DFT results

crystal	symmetry	system	functional	result	measured
Ag6SbO6	P-31c, trigonal	-	DFT (r2SCAN)	Bader volume averaged over Ag sites 17.4 Å^3; Bader volume averaged over Sb sites 9.2 Å^3; Bader volume averaged over O sites 11.8 Å^3	-
CsCl-type tin telluride	-	-	hybrid DFT (HSE06)	theoretical VBM–CBM gap 0.00 eV	SnTe (rock salt, Fm-3m): band gap 0.18 eV
Ti3WCN3	P4/mmm, tetragonal	-	DFT-PBEsol	lowest zone-center optical phonon frequency (negative if imaginary) 104.2 cm^-1	-
zinc-blende GaAs	F-43m	+3.6% uniaxial strain along [111], other dimensions held	Tersoff (force field)	elastic strain energy 10.98 meV per atom; uniaxial stress σ (positive in tension) 4.224 GPa	-
SiAsSe	Pnna	electrons	r²SCAN + SOC	thermoelectric power (TEP) at 900 K with doping of 1e+18 per cubic centimetre -764 μV K⁻¹; thermoelectric power (TEP) at 900 K with doping of 1e+19 per cubic centimetre -565 μV K⁻¹; thermoelectric power (TEP) at 900 K with doping of 1e+20 per cubic centimetre -368 μV K⁻¹; thermoelectric power (TEP) at 900 K with doping of 1e+21 per cubic centimetre -175 μV K⁻¹	-
K5CoO2Se	P4/mmm, tetragonal	-	r²SCAN+rVV10	E_hull 0.0 meV per atom; cohesion energy 3.27 eV atom⁻¹; density ρ 2.53 g/cm3	-
InAlSb2	P-4m2, tetragonal	-	r²SCAN+rVV10	K/μ 1.93; longitudinal sound velocity 4.16 km/s; transverse sound velocity 2.31 km/s; average acoustic velocity 2.57 km/s; characteristic Debye temperature Θ 241 K; theoretical minimum κL 0.49 W/mK	-
La5Y2In	Fmm2, orthorhombic	-	DFT (r2SCAN)	elastic stiffness C44 17.5 GPa; elastic stiffness C55 18.4 GPa; elastic stiffness C66 18.9 GPa	-